DFT results

Q: What does r²SCAN+rVV10 give for C13H10Br2N2O [C2/c, monoclinic]?
A: The volume per atom is 11 Å³ per atom.

Task: estimate the PBEsol result for BaPbTa2O6 [P4/mmm, tetragonal].
Answer: volume per atom 13 Å³ per atom

Q: What does PET-OMat-S (machine-learned potential) give for Sc3CoNi2 [P4/mmm, tetragonal]?
A: The volume per atom is 16 Å³ per atom.

Q: What does r²SCAN give for VMnRuPt [Pmmm, orthorhombic]?
A: The volume per atom is 14 Å³ per atom.

Q: What does PET-OMAD-S (machine-learned potential) give for MoPt2-type WPt2 (12 GPa)?
A: The volume per atom is 14 Å³ per atom.

Task: estimate the r²SCAN result for RuGe2 [C2/m] (-1% uniaxial strain along [100]).
Answer: volume per atom 15 Å³ per atom

Task: estimate the HSE06 result for PtAuSb2 [P-3m1].
Answer: volume per atom 22 Å³ per atom

Task: estimate the r²SCAN result for Ba2Pt12Ga7 [P-6, hexagonal].
Answer: volume per atom 18 Å³ per atom

Q: What does BEEF-vdW give for CsMgAs [P4/nmm, tetragonal]?
A: The volume per atom is 33 Å³ per atom.

Q: What does r²SCAN+U give for K3NaNp2O6 [C2/c]?
A: The volume per atom is 17 Å³ per atom.

Task: estimate the PBEsol result for ordered Mg0.2Cd0.4Zn0.4Se [R3m, rhombohedral].
Answer: volume per atom 25 Å³ per atom

Q: What does r²SCAN+SOC give for VZn3Ga3 [R-3m, rhombohedral]?
A: The volume per atom is 16 Å³ per atom.

In the lab, HgS (P3221) shows a volume of 23.55 Å³/atom (diffraction).
Q: What does PET-MAD-S 1.6+D3(BJ) (machine-learned potential) give for cinnabar (HgS) [P3221]?
A: The volume per atom is 24 Å³ per atom.

In the lab, Mn(C4H4N2)2(SeCN)2 (C2/m) shows a volume of 13.11 Å³/atom (293 K, diffraction).
Q: What does r²SCAN+rVV10 give for Mn(C4H4N2)2(SeCN)2 [C2/m, monoclinic]?
A: The volume per atom is 12 Å³ per atom.

Task: estimate the r²SCAN+rVV10 result for SbAs3O6 [P212121].
Answer: volume per atom 16 Å³ per atom

Task: estimate the rev-vdW-DF2 result for TiTa2S2Se4 [P3m1, trigonal].
Answer: volume per atom 22 Å³ per atom